| compound | space group | case | method | remark | result | observed |
|---|---|---|---|---|---|---|
| Ti₆PtAu | No. 200 | using the Ti₆PtIn cell parameters | DFT (PBEsol) | - | electron-phonon resistivity at 300 K 55.0 micro-ohm cm | - |
| Cs₂Th(AsO₄)₂ | No. 141 | - | r²SCAN shifted to the HSE06 gap | - | ordinary index n_o at 589 nm (E ⊥ c) 1.71; n (E ∥ c, λ = 589 nm) 1.73 | - |
| ZrNi₂Al₃ | No. 191 | - | DFT (r2SCAN) | - | plasma energy ħω_p 4.44 eV; v_F,rms 5.27 ×10⁵ m/s; resistivity–mean free path product (ρλ) 13.9 ×10⁻¹⁶ Ω m²; ω_p,min 4.31 eV; ω_p,max 4.68 eV; best-axis ρλ 13.7 ×10⁻¹⁶ Ω m² | - |
| LaZn₂GaAl | No. 44 | - | DFT (PBEsol) | - | minimum optical phonon frequency ω_min at the Γ point (imaginary modes negative) 85.24 cm⁻¹ | - |
| Ag₄InF₇ | No. 2 | - | DFT (r2SCAN) | - | 2p-projected electron count per F site in the occupied bands 5.6; occupied F 2p band centre relative to the VBM -3.97 eV | - |
| tetragonal CdSiAs₂(110)/tetragonal AgAlS₂(110) junction | - | - | r²SCAN+rVV10 with HSE06 band edges | this method missed its lab check | valence band offset (CdSiAs₂ relative to AgAlS₂) 1.14 eV; conduction band offset (CdSiAs₂ relative to AgAlS₂) -0.60 eV | - |
| Zr₄S₃SeTe₄ | No. 156 | using the Sn₄S₃SeTe₄ cell parameters | DFT (LDA) | - | computed E_g 0.00 eV | - |
| amorphous Zr53Al47 oxide | - | - | r²SCAN+rVV10 | a learned potential made the glass; this method failed its lab check; its conductivities tend to be low | k_AF (T = 100 K) 0.477 W m-1 K-1; k_AF (T = 150 K) 0.712 W m-1 K-1; k_AF (T = 200 K) 0.889 W m-1 K-1; k_AF (T = 250 K) 1.02 W m-1 K-1; k_AF (T = 400 K) 1.23 W m-1 K-1; k_AF (T = 500 K) 1.30 W m-1 K-1 | - |
| fcc Al(110)/AlB2-type YSi₂(112̄0) junction | - | - | r²SCAN+rVV10 | - | work of separation per unit area 1.33 J/m^2; shortest nearest-neighbour distance across the interface 2.47 angstrom; ΔΦ (Al relative to YSi₂) 0.479 eV | - |
| In3GaN4 | I-42m | - | DFT (r2SCAN) | - | crystallographic density D_x 6.76 g/cc; energy above the lowest-energy combination of other phases 33 meV/atom; cohesive energy (E_coh) 3.85 eV per atom | - |
| Ti₄NbGa₃ | No. 139 | - | DFT (r2SCAN) | - | lattice parameter a 4.409 angstrom; unit-cell edge length c 13.14 angstrom; crystallographic density D_x 6.417 g/cc; mean nearest-neighbour (NN) spacing 2.710 angstrom | - |
| KV₂O₄(IO₃)₃ | No. 46 | - | vdW-DF2 | - | mean atomic volume 16.4 Å^3/atom | volume = 15.30 Å³/atom (293 K, diffraction) |
| a-SiO₂/largely crystalline HfO₂ with a layer of (Ta,Zr)O_x, Ta:Zr = 50:50, at 10.9×10¹⁴ cations/cm² | - | - | r²SCAN with HSE06's opening | a learned potential made the glass; this method failed its lab check | computed slab energy gap (E_c − E_v) 4.857 eV | - |
| TaNiPt₄ | No. 65 | - | DFT (r2SCAN) | - | real permittivity ε′ at 633 nm -6.0; ε_2 at 633 nm 37 | - |
| MnFe₂Co | No. 139 | - | DFT (r2SCAN) | - | manganese electric field gradient (V_zz) -0.41 ×10²¹ V/m²; η_Q(Mn) 0.00; Mn quadrupolar coupling magnitude 3.24 MHz; highest Mn NQR frequency 0.971 MHz; iron electric field gradient (V_zz) 3.29 ×10²¹ V/m²; η_Q(Fe) 0.00 | - |
| Ca3YRhO6 | R-3c | - | r²SCAN shifted to the HSE06 gap | - | ordinary index n_o at 589 nm (E ⊥ c) 2.06; n (E ∥ c, λ = 589 nm) 2.18 | - |